According to harmonic phonons in HSE06 (as a correction to r2SCAN's), AlTaO4 [Pbcn] has a S_vib (298 K, HSE06) of 86.4 J/(mol K), a HSE06 harmonic constant-volume heat capacity C_V at 298 K of 103.8 J/(mol K), an upper-to-lower edge frequency ratio of the lowest phonon band gap (HSE06, 1 if no gap) of 1, a HSE06 highest zone-center phonon frequency without the non-analytical correction of 879 cm^-1, a minimum phonon frequency ω_min from the HSE06 hybrid functional (negative if imaginary, otherwise 0) of 0 cm^-1 and a minimum Γ-point optical mode frequency with the HSE06 hybrid functional (imaginary modes negative) of 90 cm^-1. Experimentally, AlTaO4 (C2/m) has a heat capacity of 97.08 J/(mol K) (polycrystal, 273 K, DSC).

According to harmonic phonons in HSE06 (as a correction to r2SCAN's), LuAl(BO3)2 [R-3, no. 148] has a S_vib (298 K, HSE06) of 134 J/(mol K), a HSE06 harmonic constant-volume heat capacity C_V at 298 K of 150 J/(mol K), an upper-to-lower edge frequency ratio of the lowest phonon band gap (HSE06, 1 if no gap) of 1.12, a HSE06 highest zone-center phonon frequency without the non-analytical correction of 1282 cm^-1, a minimum phonon frequency ω_min from the HSE06 hybrid functional (negative if imaginary, otherwise 0) of 0 cm^-1 and a minimum Γ-point optical mode frequency with the HSE06 hybrid functional (imaginary modes negative) of 144 cm^-1.

At the harmonic phonons in HSE06 (as a correction to r2SCAN's) level, CaAg2S2 [P-3m1] shows a S_vib (298 K, HSE06) of 194.5 J/(mol K), a HSE06 harmonic constant-volume heat capacity C_V at 298 K of 118.5 J/(mol K), an upper-to-lower edge frequency ratio of the lowest phonon band gap (HSE06, 1 if no gap) of 1, a HSE06 highest zone-center phonon frequency without the non-analytical correction of 254 cm^-1, a minimum phonon frequency ω_min from the HSE06 hybrid functional (negative if imaginary, otherwise 0) of 0 cm^-1 and a minimum Γ-point optical mode frequency with the HSE06 hybrid functional (imaginary modes negative) of 76 cm^-1.

At the harmonic phonons in HSE06 (as a correction to r2SCAN's) level, Mg3(BO3)2 [Pnnm, no. 58] shows a S_vib (298 K, HSE06) of 136 J/(mol K), a HSE06 harmonic constant-volume heat capacity C_V at 298 K of 172 J/(mol K), an upper-to-lower edge frequency ratio of the lowest phonon band gap (HSE06, 1 if no gap) of 1.04, a HSE06 highest zone-center phonon frequency without the non-analytical correction of 1350 cm^-1, a minimum phonon frequency ω_min from the HSE06 hybrid functional (negative if imaginary, otherwise 0) of 0 cm^-1 and a minimum Γ-point optical mode frequency with the HSE06 hybrid functional (imaginary modes negative) of 153 cm^-1.

At the harmonic phonons in HSE06 (as a correction to r2SCAN's, with PBEsol+U's Born charges) level, MgNi4O8 [R-3m] shows a S_vib (298 K, HSE06) of 166 J/(mol K), a HSE06 harmonic constant-volume heat capacity C_V at 298 K of 217 J/(mol K), an upper-to-lower edge frequency ratio of the lowest phonon band gap (HSE06, 1 if no gap) of 1, a HSE06 highest zone-center phonon frequency without the non-analytical correction of 686 cm^-1, a minimum phonon frequency ω_min from the HSE06 hybrid functional (negative if imaginary, otherwise 0) of 0 cm^-1 and a minimum Γ-point optical mode frequency with the HSE06 hybrid functional (imaginary modes negative) of 184 cm^-1.

According to harmonic phonons in HSE06 (as a correction to r2SCAN's), PbTi(BO3)2 [R-3, no. 148] has a S_vib (298 K, HSE06) of 181 J/(mol K), a HSE06 harmonic constant-volume heat capacity C_V at 298 K of 161 J/(mol K), an upper-to-lower edge frequency ratio of the lowest phonon band gap (HSE06, 1 if no gap) of 1.17, a HSE06 highest zone-center phonon frequency without the non-analytical correction of 1244 cm^-1, a minimum phonon frequency ω_min from the HSE06 hybrid functional (negative if imaginary, otherwise 0) of 0 cm^-1 and a minimum Γ-point optical mode frequency with the HSE06 hybrid functional (imaginary modes negative) of 58 cm^-1.

According to harmonic phonons in HSE06 (as a correction to r2SCAN's, with PBEsol+U's Born charges), MgPt3O6 [R3] has a S_vib (298 K, HSE06) of 185 J/(mol K), a HSE06 harmonic constant-volume heat capacity C_V at 298 K of 185 J/(mol K), an upper-to-lower edge frequency ratio of the lowest phonon band gap (HSE06, 1 if no gap) of 1.03, a HSE06 highest zone-center phonon frequency without the non-analytical correction of 657 cm^-1, a minimum phonon frequency ω_min from the HSE06 hybrid functional (negative if imaginary, otherwise 0) of 0 cm^-1 and a minimum Γ-point optical mode frequency with the HSE06 hybrid functional (imaginary modes negative) of 131 cm^-1.

At the harmonic phonons in HSE06 (as a correction to r2SCAN's) level, wurtsalt ZnZrN2 shows a S_vib (298 K, HSE06) of 81.2 J/(mol K), a HSE06 harmonic constant-volume heat capacity C_V at 298 K of 77.2 J/(mol K), an upper-to-lower edge frequency ratio of the lowest phonon band gap (HSE06, 1 if no gap) of 1.12, a HSE06 highest zone-center phonon frequency without the non-analytical correction of 696 cm^-1, a minimum phonon frequency ω_min from the HSE06 hybrid functional (negative if imaginary, otherwise 0) of 0 cm^-1 and a minimum Γ-point optical mode frequency with the HSE06 hybrid functional (imaginary modes negative) of 103 cm^-1.

At the harmonic phonons in HSE06 (as a correction to r2SCAN's) level, Sr6CdZr(BO3)6 [R-3, no. 148] shows a S_vib (298 K, HSE06) of 653 J/(mol K), a HSE06 harmonic constant-volume heat capacity C_V at 298 K of 547 J/(mol K), an upper-to-lower edge frequency ratio of the lowest phonon band gap (HSE06, 1 if no gap) of 1.03, a HSE06 highest zone-center phonon frequency without the non-analytical correction of 1367 cm^-1, a minimum phonon frequency ω_min from the HSE06 hybrid functional (negative if imaginary, otherwise 0) of 0 cm^-1 and a minimum Γ-point optical mode frequency with the HSE06 hybrid functional (imaginary modes negative) of 66 cm^-1.

According to harmonic phonons in HSE06 (as a correction to r2SCAN's), MoO2 [Pnma, no. 62] has a S_vib (298 K, HSE06) of 42.3 J/(mol K), a HSE06 harmonic constant-volume heat capacity C_V at 298 K of 51.9 J/(mol K), an upper-to-lower edge frequency ratio of the lowest phonon band gap (HSE06, 1 if no gap) of 1.05, a HSE06 highest zone-center phonon frequency without the non-analytical correction of 839 cm^-1, a minimum phonon frequency ω_min from the HSE06 hybrid functional (negative if imaginary, otherwise 0) of 0 cm^-1 and a minimum Γ-point optical mode frequency with the HSE06 hybrid functional (imaginary modes negative) of 136 cm^-1. In the lab, MoO2 (P21/c) shows a standard entropy of 46.3 J/(mol K) (298 K) and a heat capacity of 56 J/(mol K) (298 K). In the lab, MoO2 (monoclinic, P21/c) shows a highest zone-centre phonon of 740 cm⁻¹ (film, Raman spectroscopy).

At the harmonic phonons in HSE06 (as a correction to r2SCAN's) level, ZnSnAsP [I2_12_12_1, no. 24] shows a S_vib (298 K, HSE06) of 129.6 J/(mol K), a HSE06 harmonic constant-volume heat capacity C_V at 298 K of 91.6 J/(mol K), an upper-to-lower edge frequency ratio of the lowest phonon band gap (HSE06, 1 if no gap) of 1.07, a HSE06 highest zone-center phonon frequency without the non-analytical correction of 335 cm^-1, a minimum phonon frequency ω_min from the HSE06 hybrid functional (negative if imaginary, otherwise 0) of 0 cm^-1 and a minimum Γ-point optical mode frequency with the HSE06 hybrid functional (imaginary modes negative) of 76 cm^-1.

According to harmonic phonons in HSE06 (as a correction to r2SCAN's), Mg2CdZnS4 [I-42m, no. 121] has a S_vib (298 K, HSE06) of 231.2 J/(mol K), a HSE06 harmonic constant-volume heat capacity C_V at 298 K of 178.4 J/(mol K), an upper-to-lower edge frequency ratio of the lowest phonon band gap (HSE06, 1 if no gap) of 1.06, a HSE06 highest zone-center phonon frequency without the non-analytical correction of 343 cm^-1, a minimum phonon frequency ω_min from the HSE06 hybrid functional (negative if imaginary, otherwise 0) of 0 cm^-1 and a minimum Γ-point optical mode frequency with the HSE06 hybrid functional (imaginary modes negative) of 81 cm^-1.

At the harmonic phonons in HSE06 (as a correction to r2SCAN's) level, alpha-Ga4GeO8 shows a S_vib (298 K, HSE06) of 213 J/(mol K), a HSE06 harmonic constant-volume heat capacity C_V at 298 K of 233 J/(mol K), an upper-to-lower edge frequency ratio of the lowest phonon band gap (HSE06, 1 if no gap) of 1.03, a HSE06 highest zone-center phonon frequency without the non-analytical correction of 831 cm^-1, a minimum phonon frequency ω_min from the HSE06 hybrid functional (negative if imaginary, otherwise 0) of 0 cm^-1 and a minimum Γ-point optical mode frequency with the HSE06 hybrid functional (imaginary modes negative) of 111 cm^-1.

At the harmonic phonons in HSE06 (as a correction to r2SCAN's) level, Sr6CdHf(BO3)6 [R-3, no. 148] shows a S_vib (298 K, HSE06) of 656 J/(mol K), a HSE06 harmonic constant-volume heat capacity C_V at 298 K of 547 J/(mol K), an upper-to-lower edge frequency ratio of the lowest phonon band gap (HSE06, 1 if no gap) of 1.41, a HSE06 highest zone-center phonon frequency without the non-analytical correction of 1366 cm^-1, a minimum phonon frequency ω_min from the HSE06 hybrid functional (negative if imaginary, otherwise 0) of 0 cm^-1 and a minimum Γ-point optical mode frequency with the HSE06 hybrid functional (imaginary modes negative) of 69 cm^-1.

At the harmonic phonons in HSE06 (as a correction to r2SCAN's) level, Ag2ZrTeO6 [R-3, no. 148] shows a S_vib (298 K, HSE06) of 239 J/(mol K), a HSE06 harmonic constant-volume heat capacity C_V at 298 K of 199 J/(mol K), an upper-to-lower edge frequency ratio of the lowest phonon band gap (HSE06, 1 if no gap) of 1.03, a HSE06 highest zone-center phonon frequency without the non-analytical correction of 844 cm^-1, a minimum phonon frequency ω_min from the HSE06 hybrid functional (negative if imaginary, otherwise 0) of 0 cm^-1 and a minimum Γ-point optical mode frequency with the HSE06 hybrid functional (imaginary modes negative) of 73 cm^-1.

At the harmonic phonons in HSE06 (as a correction to r2SCAN's) level, Ga3VO7 [R3m, no. 160] shows a S_vib (298 K, HSE06) of 204 J/(mol K), a HSE06 harmonic constant-volume heat capacity C_V at 298 K of 199 J/(mol K), an upper-to-lower edge frequency ratio of the lowest phonon band gap (HSE06, 1 if no gap) of 1.02, a HSE06 highest zone-center phonon frequency without the non-analytical correction of 1044 cm^-1, a minimum phonon frequency ω_min from the HSE06 hybrid functional (negative if imaginary, otherwise 0) of 0 cm^-1 and a minimum Γ-point optical mode frequency with the HSE06 hybrid functional (imaginary modes negative) of 52 cm^-1.